Computed values

SrMg6Ni6 [Immm] was studied in DFT (r2SCAN), where its Vzz(Sr) equals -0.50 ×10²¹ V/m², its quadrupole asymmetry parameter for strontium equals 0.83, its Sr quadrupolar coupling magnitude equals 3.67 MHz and its position of the highest-frequency peak in the strontium NQR spectrum equals 0.577 MHz.
Al2Cu2SeS3 [C2] (+1% uniaxial strain along [010]) was studied in DFT (r2SCAN), where its atomic volume equals 19.2 Å³/atom.
ZnPtScMg [F-43m] was studied in DFT (PBEsol), where its lowest zone-center optical phonon frequency (negative if imaginary) equals 90.64 cm-1, its λ equals 0.418 and its electronic mean free path at T = 300 K equals 6.404 nm.
Within r2SCAN+rVV10, melt-quenched amorphous HfO2-TiO2-Y2O3 (molar ratio 59.5:32.4:8.1) (remark: a learned potential made the glass) is found to have a harmonic heat capacity at 100 K of 0.141 J/g·K, a harmonic heat capacity at 150 K of 0.215 J/g·K, a harmonic heat capacity at 200 K of 0.274 J/g·K, a harmonic heat capacity at 250 K of 0.318 J/g·K, a harmonic heat capacity at 300 K of 0.350 J/g·K and a harmonic heat capacity at 400 K of 0.391 J/g·K.
N-type conduction in Ti2Ba3O7 [I4/mmm] was studied in HSE06+SOC, where its maximum PF/τ at 300 K equals 8.4 ×10¹⁰ W/(m K² s), its maximum PF/τ at 600 K equals 20 ×10¹⁰ W/(m K² s) and its maximum PF/τ at 900 K equals 30 ×10¹⁰ W/(m K² s).
Within r2SCAN+rVV10, melt-quenched amorphous Te43Se37Sb20 (remark: a learned potential made the glass; its conductivities tend to be high) is found to have a κ_min (Cahill-Pohl, 300 K) of 0.25 W m⁻¹ K⁻¹, a Cahill minimum lattice thermal conductivity κ_min at high temperature of 0.25 W m⁻¹ K⁻¹, a longitudinal speed of sound of 2.23 km s⁻¹ and a transverse sound velocity vt of 1.21 km s⁻¹.
ZnSr2P2 [Ibam] was studied in hybrid DFT (HSE06), where its high-frequency dielectric constant ε∞ equals 7.59, its real part of the refractive index equals 2.75, its refractive index anisotropy (Δn) equals 0.196, its normal-incidence reflectance below the band gap equals 0.218 and its electronic polarisability equals 20.3 Å³ per formula unit.
MgNb4Ru5 [P4/mmm] was studied in DFT (r2SCAN), where its ωp equals 3.62 eV, its Fermi-surface rms average of vF equals 3.25 ×10⁵ m/s, its ρ0 × λ equals 14.0 ×10⁻¹⁶ Ω m², its plasma frequency along the direction where it is lowest equals 1.62 eV, its ħω_p (max) equals 4.28 eV and its best-axis ρλ equals 10.1 ×10⁻¹⁶ Ω m².
Ga2Co2La7 [Cmmm] was studied in DFT (r2SCAN), where its ε2^inter(3 eV) equals 13 and its ε2^inter(5 eV) equals 6.3.
The (001) facet of Al2CuAsSe2 [I-4m2] (terminated by a half layer of Cu, with Se beneath, from the bulk band edges) was studied in hybrid DFT (HSE06), where its surface IP equals 5.39 eV.
cristobalite-type BAsO4 [I-4] was studied in DFT (r2SCAN), where its bulk modulus B equals 58 GPa. When BAsO4 (I-4) is measured, the bulk modulus is 49 GPa (powder, high-pressure X-ray diffraction).
amorphous Si70Al13Zr9Y8 oxynitride with 38% N was studied in r2SCAN+rVV10 (remark: a learned potential made the glass), where its mass density equals 3.297 g/cc, its Young modulus equals 135.579 GPa, its mean cationic coordination number ⟨CN⟩ equals 4.424, its average nearest-neighbor bond length equals 1.840 Å and its formation energy relative to the pure elements equals -2.330 eV/atom.
Within r2SCAN+rVV10, C24H21F2NO3 [P1] is found to have an elastic modulus c44 of 7.9 GPa, an elastic modulus c55 of 9.1 GPa, an elastic modulus c66 of 7.4 GPa, an elastic modulus c14 of -0.8 GPa, an elastic modulus c15 of 4.7 GPa and an elastic modulus c16 of -3.4 GPa.
Within r2SCAN, from the Fermi surface, CaNiIn4 [Cmcm] is found to have an average unscreened plasma frequency of 5.05 eV.
Within r2SCAN+U, Sr5La5CuNi4O20 [P1] is found to have a mean atoms-in-molecules (AIM) charge on Sr of 1.59 e, a mean atoms-in-molecules (AIM) charge on La of 2.11 e, a mean atoms-in-molecules (AIM) charge on Cu of 1.31 e, a mean atoms-in-molecules (AIM) charge on Ni of 1.42 e and a mean atoms-in-molecules (AIM) charge on O of -1.27 e.
Within r2SCAN+rVV10, PuTlRbCl6 [P-31c] is found to have an E_hull of 48 meV/atom, an atomization energy per atom of 3.62 eV/atom, a ρ of 4.11 g/cc and an energy of formation including the spin-orbit interaction of -1.975 eV/atom.